At the r²SCAN level, TaVCr (#74) shows a D_calc of 11.00 g cm⁻³, a crystal binding energy relative to isolated atoms of 5.47 eV/atom and a DOS at the Fermi level of 0.44 per eV per atom.

According to PBE+D3(BJ), a 2D slab of paraguanajuatite (Bi₂Se₃) (3-layer-thick film) has a cleavage energy E_cl of 0.41 J/m^2.

According to r²SCAN, Zr₂In₂Pb₅C (#164) has a total solar absorptance of a smooth, flat surface of 24 %, a plasmonic quality factor −ε_1/ε_2 at 532 nm of 1.00, a R(532 nm) of 75 % and a visible light transmission (VLT) at 10 nm film thickness of 14 %.

According to r²SCAN, YAgOSe (#129) has a calculated band gap of 1.54 eV.

At the HSEsol level, Li2AuSb (F-43m) shows a D_calc of 8.11 g cm⁻³ and a formation energy with respect to competing phases of -34 meV atom⁻¹.

According to r²SCAN, ZrTa₂C₃ (#164) has an average volume per atom of 11.7 Å³/atom.

According to MS2, Bi substituting for Zr in ZrTiH4 (C2/m) (1 in 4) (remark: doubtful: it includes the strain energy of another functional's geometry) has a substitution energy E_sub of 4.49 eV.

At the UppASD level, LiEuN (#131) (low: 30, high: 60, field: 5) shows a magnetic entropy change −ΔS_m at 5 T averaged from 30 to 60 K of 6.9 J/(kg K), a −ΔS_M^max (μ_0ΔH = 5 T) of 17.1 J/(kg K) and a Monte Carlo Curie temperature T_C of 83 K.

At the r²SCAN level, MgSnN2 (I41/amd) shows a D_calc of 6.36 g cm⁻³ and a crystal binding energy relative to isolated atoms of 4.05 eV/atom.

At the r²SCAN+U level, Sr₂Co₂O₅ (#63) shows a highest magnetic moment on any atom of 2.74 μ_B, a magnetisation μ_0M of 0.00 T and a magnetic energy difference ΔE = E_other − E_FM (lowest-energy other order) of -262 meV per magnetic atom. Measurements on SrCoO2.5 (Ima2) find an ordered moment of 3.12 μB (for Co, give or take 0.13, the larger of two, on the octahedral site, at 10 K, by neutron diffraction, on a powder).

At the r²SCAN level, HfMoSb₄ (#8) shows an average volume per atom of 23.1 Å³/atom.

At the PBEsol level, LiNiSb (#194) shows a magnetic moment per atom of 0.00 μ_B/atom.